Calculated properties

| crystal | symmetry | system | method | remark | result | expt. |
|---|---|---|---|---|---|---|
| rock-salt RbCl | Fm-3m | - | DFT (LDA) | without LO-TO splitting | highest zone-center phonon 132 cm⁻¹ | RbCl (Fm-3m): highest zone-centre phonon = 118 cm⁻¹ (film, far-infrared transmission) |
| Na6AsBi | P-6m2 | - | DFT-PBEsol | - | lowest optical phonon at the zone centre (negative if imaginary) 44.08 cm⁻¹ | - |
| Ge2SiC | No. 115 | - | GFN1-xTB (tight binding) | - | density of states within about 0.2 eV of the Fermi level 0.092 states/eV per atom | - |
| vanadium diselenide | - | sheet, on the lattice of VS2 | DFT-r2SCAN | - | lowest optical phonon at the zone centre (negative if imaginary) 146.4 cm⁻¹ | - |
| Cs2KAg2Cl5 | No. 71 | - | DFT-HSE06 | - | calculated least direct gap 4.31 eV; density 3.48 g/cm³ | - |
| La2NBr3 | No. 15 | - | DFT-r2SCAN | - | magnetic moment 0.0 μB per atom | - |
| LiCdPS4 | No. 82 | on the lattice of LiZnPS4 | rVV10 | - | calculated band gap 2.6 eV | - |
| LuYTa2O8 | C2 | - | DFT-r2SCAN | - | calculated band gap 4.6 eV | - |
| NbWS3Se | P3m1 | Br substituting for S (site 2 of 3), 1 in 12 | PBE+rVV10L | - | density of states within about 0.4 eV of the Fermi level 0.309 states/eV per atom | - |
| Na3SeF | Pm-3m | - | DFT-r2SCAN | - | magnetic moment 0.0 μB per atom | - |
| Ge2BrCl3 | P21 | - | optB88-vdW | - | magnetic moment 0.0 μB per atom | - |
| RbLiSnO2 | No. 12 | - | DFT-r2SCAN | without LO-TO splitting | highest zone-center phonon 622 cm⁻¹ | - |
| Rb3Au4 | No. 230 | - | DFT-r2SCAN | - | volume 33 Å³ per atom | - |
| Y6FeBi2 | P-62m | - | r2SCAN+rVV10 | - | magnetic moment 0.0 μB per atom | - |
| BaRuSi | No. 129 | - | r2SCAN+rVV10 | - | density 5.14 g/cm³; cohesive energy 5.19 eV/atom; states at Fermi level 0.63 per eV per atom | - |
| RbYZnO3 | R3m | - | DFT-HSE06 | - | calculated least direct gap 3.95 eV; density 5.20 g/cm³; energy above competing phases 39 meV/atom | - |
| purple plague (AuAl2) | No. 225 | - | DFT-PBEsol | - | density 7.713 g/cm³; mean distance to the nearest neighbour 2.598 Å; lattice constant a 6.001 Å; mean distance from the Au site to its 8 nearest neighbours 2.598 Å | density = 7.5 g/cm³ (C1), a = 6.01 Å (fluorite type) |
| CaMn2Bi2 | No. 164 | - | r2SCAN+rVV10 | - | density-of-states mass of the electrons 3.01 mₑ; electron mass in the lightest direction 0.75 mₑ; electron mass in the heaviest direction 2.09 mₑ; electrons' distance to the next band at their edge 0.75 eV; density-of-states mass of the holes 0.74 mₑ; hole mass in the lightest direction 0.29 mₑ | - |
| CdMoBr6 | No. 149 | - | r2SCAN+rVV10 | - | volume 29 Å³ per atom | - |
| RbGaH2 | No. 62 | - | DFT-HSE06 | - | calculated least direct gap 1.92 eV | - |
| ordered Sc0.5Ga0.5N | No. 156 | -2% biaxial strain in the (0001) plane | DFT-PBEsol | - | transverse speed of sound in a polycrystal 3.462 km/s; elastic Debye temperature 499.1 K | - |
| Mg2RhAs | No. 216 | - | DFT-PBEsol | - | volume 16 Å³ per atom | - |
| sinoite (disilicon dinitride oxide) | - | +3% uniaxial strain along [010], other dimensions held | PET-OMat-S (machine-learned potential) | - | energy relative to the unstrained cell 8.281 meV/atom; uniaxial stress, positive in tension 7.402 GPa | - |
| Li7Cr2O2F9 | No. 12 | - | r2SCAN+rVV10 | - | density 3.12 g/cm³; energy above competing phases 84 meV/atom; cohesive energy 4.62 eV/atom | - |